DFT results

w-BN was studied in DFT-PBEsol (remark: without LO-TO splitting), where its ω_max(Γ) equals 1116 cm^-1. In experiments on BN (hexagonal, AA' stacking, P63/mmc), the highest zone-centre phonon is 1366 cm⁻¹ (Raman spectroscopy).